Simulation summary

a learned potential, harmonic, on a structure that the potential relaxed and DFT didn't predicts that NaBiS₂ [R-3m] has an ω_upper/ω_lower of the lowest phonon gap (MLIP, 1 if none) of 1, a MLIP zero-point energy E_ZPE of 27.6 meV per atom and a S_vib (298 K, MLIP) of 151.2 J/(mol K).
PBEsol, harmonic, at constant volume predicts that ZrTc2 [Fd-3m] has a harmonic C_v(298 K) from PBEsol of 71.4 J/(mol K).
PBEsol gives NbFeAs [F-43m] a lowest ω_opt(Γ) (< 0 if imaginary) of 233.9 cm⁻¹, a one-third of the trace of the high-frequency dielectric tensor of 22.87, a mean coefficient of linear thermal expansion at T = 300 K of 6.381 ×10⁻⁶ K⁻¹, a Gruneisen gamma at 300 K of 1.603, a C_p at 300 K of 67.86 J/(mol K) and a S(298.15 K) of 75.30 J/(mol K).
PET-MAD, harmonic (on a structure that the potential relaxed and DFT didn't) gives NaH [Fm-3m] (element: Na) an ω_upper/ω_lower of the lowest phonon gap (MLIP, 1 if none) of 1.96, a MLIP zero-point energy E_ZPE of 78.9 meV per atom, a S_vib (298 K, MLIP) of 38.2 J/(mol K), a lattice specific heat C_v at 298 K (harmonic phonons, ML potential) of 34.4 J/(mol K), a MLIP-predicted mean sodium phonon frequency of 157 cm⁻¹ and a √⟨u²⟩ per Cartesian direction for Na at T = 298 K (machine-learned force field) of 0.134 angstrom. Experimentally, NaH (Fm-3m) has a standard entropy of 40.02 J/(mol K) (298 K) and a heat capacity of 36.39 J/(mol K) (298 K).
PET-OMAD-S (machine-learned potential) gives half-Heusler MgNiSb [F-43m] a lowest ω_opt(Γ) (< 0 if imaginary) of 181.6 cm⁻¹, a mean coefficient of linear thermal expansion at T = 300 K of 13.76 ×10⁻⁶ K⁻¹, a Gruneisen gamma at 300 K of 1.705, a C_p at 300 K of 71.37 J/(mol K) and a S(298.15 K) of 94.41 J/(mol K).
PBEsol gives rock-salt ScN (at 6 GPa) a mean coefficient of linear thermal expansion at T = 300 K of 6.473 ×10⁻⁶ K⁻¹, a Gruneisen gamma at 300 K of 1.645, a C_p at 300 K of 37.26 J/(mol K) and a S(298.15 K) of 28.22 J/(mol K). Experiment gives ScN (Fm-3m) at ambient pressure a heat capacity of 37.1 J/(mol K) (298.15 K) and a standard entropy of 30 J/(mol K). Experiment gives ScN (face-centred cubic, Fm-3m) at ambient pressure a linear thermal expansion coefficient of 8.4 10⁻⁶/K (293 to 1343 K).
PBEsol, harmonic predicts that B2 NiGa [Pm-3m] has a PBEsol first phonon gap edge ratio (upper/lower, 1 if gapless) of 1, a harmonic ZPVE at the GGA-PBEsol level of 29.0 meV per atom and a vibrational entropy at 298 K (PBEsol) of 69.6 J/(mol K).
r2SCAN, harmonic predicts that RaAcPt2 [P21/m] has a ratio of upper to lower edge energy of the lowest-energy phonon gap with the r2SCAN meta-GGA (taken as 1 if gapless) of 1, a DFT-r2SCAN zero point energy of 12.4 meV per atom and a vib. entropy (298 K, r2SCAN) of 219.2 J/(mol K).
PBEsol gives rock-salt CsF a mean coefficient of linear thermal expansion at T = 300 K of 36.09 ×10⁻⁶ K⁻¹, a Gruneisen gamma at 300 K of 1.817, a C_p at 300 K of 51.52 J/(mol K) and a S(298.15 K) of 93.40 J/(mol K). Experimentally, it has a linear thermal expansion coefficient of 32 10⁻⁶/K (NaCl type), a Grüneisen parameter of 1.49 (expansion), a heat capacity of 12.21 cal/(mol K) (298 K) and a standard entropy of 93 J/(mol K) (298 K).
PBEsol gives HfCu₂In [Fm-3m] a lowest ω_opt(Γ) (< 0 if imaginary) of 141.3 cm⁻¹, a mean coefficient of linear thermal expansion at T = 300 K of 12.05 ×10⁻⁶ K⁻¹, a Gruneisen gamma at 300 K of 1.951, a C_p at 300 K of 99.20 J/(mol K) and a S(298.15 K) of 155.52 J/(mol K).
PBEsol gives AuAlGa [F-43m] a mean coefficient of linear thermal expansion at T = 300 K of 11.95 ×10⁻⁶ K⁻¹, a Gruneisen gamma at 300 K of 1.774, a C_p at 300 K of 72.45 J/(mol K) and a S(298.15 K) of 106.26 J/(mol K).
a learned potential, quasi-harmonic to first order, at constant pressure, on a structure that the potential relaxed and DFT didn't predicts that Ho₂InSnGe [Cmmm] has a MLIP-predicted specific heat at constant pressure at 300 K of 124.5 J/(mol K).
PBEsol predicts that pyrite-type PtSb2 [Pa-3] has a lowest ω_opt(Γ) (< 0 if imaginary) of 74.01 cm⁻¹, a mean coefficient of linear thermal expansion at T = 300 K of 7.987 ×10⁻⁶ K⁻¹, a Gruneisen gamma at 300 K of 1.637, a C_p at 300 K of 72.96 J/(mol K) and a S(298.15 K) of 111.09 J/(mol K). As measured, it has a heat capacity of 68.6 J/(mol K) (298.15 K).
PBEsol, quasi-harmonic to first order, at constant pressure, with the electrons' part, if any predicts that Na₃TmHg₂Pb₂ [Pn-3m] has a constant-pressure heat capacity at 300 K calculated with PBEsol of 204.0 J/(mol K).
PET-OMAD-S (machine-learned potential) predicts that W [Im-3m] has a mean coefficient of linear thermal expansion at T = 300 K of 5.211 ×10⁻⁶ K⁻¹, a Gruneisen gamma at 300 K of 1.831, a C_p at 300 K of 24.00 J/(mol K) and a S(298.15 K) of 33.84 J/(mol K). In experiments on it, the linear thermal expansion coefficient is 4.5 10⁻⁶/K (fiber), the Grüneisen parameter is 1.62 (bcc), the heat capacity is 23.9 J/(mol K) (bcc, 293 K) and the standard entropy is 32.64 J/(mol K) (bcc, 298.15 K).
PBEsol gives tetragonal PbTiO₃ a lowest ω_opt(Γ) (< 0 if imaginary) of 89.34 cm⁻¹, a Gruneisen gamma at 300 K of 0.013, a C_p at 300 K of 101.80 J/(mol K) and a S(298.15 K) of 124.15 J/(mol K). Measurements on it find a heat capacity of 104.4 J/(mol K) (298 K) and a standard entropy of 112 J/(mol K) (298 K).
PBEsol, harmonic predicts that BiTaS₂ [P6₃/mmc] (element: Bi) has a PBEsol first phonon gap edge ratio (upper/lower, 1 if gapless) of 1.86, a harmonic ZPVE at the GGA-PBEsol level of 38.3 meV per atom, a vibrational entropy at 298 K (PBEsol) of 132.4 J/(mol K), a harmonic C_v(298 K) from PBEsol of 89.6 J/(mol K) and a Bi-projected mean phonon frequency from PBEsol of 59 cm⁻¹.
PBEsol, quasi-harmonic to first order, at constant pressure predicts that CaPtAs [P63/mmc] has a constant-pressure heat capacity at 300 K calculated with PBEsol of 74.1 J/(mol K).
PET-OMAD-S (machine-learned potential) predicts that MgHg [Pm-3m] has a mean coefficient of linear thermal expansion at T = 300 K of 26.69 ×10⁻⁶ K⁻¹, a Gruneisen gamma at 300 K of 2.122, a C_p at 300 K of 50.68 J/(mol K) and a S(298.15 K) of 91.22 J/(mol K).
PET-OMAD-S (machine-learned potential) gives zinc-blende GeC [F-43m] a mean coefficient of linear thermal expansion at T = 300 K of 3.659 ×10⁻⁶ K⁻¹, a Gruneisen gamma at 300 K of 0.842, a C_p at 300 K of 33.28 J/(mol K) and a S(298.15 K) of 29.26 J/(mol K).
PET-OMAD-S (machine-learned potential) gives KNbS2 [P63/mmc] a lowest ω_opt(Γ) (< 0 if imaginary) of 51.69 cm⁻¹, a mean coefficient of linear thermal expansion at T = 300 K of 11.08 ×10⁻⁶ K⁻¹, a CTE perpendicular to c at 300 K of 14.59 ×10⁻⁶ K⁻¹, an α_c at 300 K of 4.048 ×10⁻⁶ K⁻¹, a Gruneisen gamma at 300 K of 1.326 and a C_p at 300 K of 90.60 J/(mol K).
PBEsol, quasi-harmonic to first order, at constant pressure gives SrPmAlO₄ [I4mm] a constant-pressure heat capacity at 300 K calculated with PBEsol of 141.4 J/(mol K).
PBEsol gives hexagonal close-packed Lu (at 0.5 GPa) a lowest ω_opt(Γ) (< 0 if imaginary) of 74.16 cm⁻¹, a mean coefficient of linear thermal expansion at T = 300 K of 8.285 ×10⁻⁶ K⁻¹, a CTE perpendicular to c at 300 K of 5.267 ×10⁻⁶ K⁻¹, an α_c at 300 K of 14.32 ×10⁻⁶ K⁻¹, a Gruneisen gamma at 300 K of 0.837 and a C_p at 300 K of 25.83 J/(mol K). Experimentally, Lu (A3 (hP2), P63/mmc) at ambient pressure has a linear thermal expansion coefficient of 4.8 10⁻⁶/K (single crystal, in the basal plane, 297 K). Experimentally, Lu (P63/mmc) at ambient pressure has a linear thermal expansion coefficient of 20 10⁻⁶/K (along c, 295 K, CRC Handbook rare-earth table) and a heat capacity of 26.2 J/(mol K) (298 K). Experimentally, Lu (hcp, P63/mmc) at ambient pressure has a linear thermal expansion coefficient of 9.9 10⁻⁶/K (298 K) and a Grüneisen parameter of 1.15.
PBEsol, quasi-harmonic to first order, at constant pressure, with the electrons' part, if any predicts that V₃PN [Cmcm] has a constant-pressure heat capacity at 300 K calculated with PBEsol of 105.0 J/(mol K).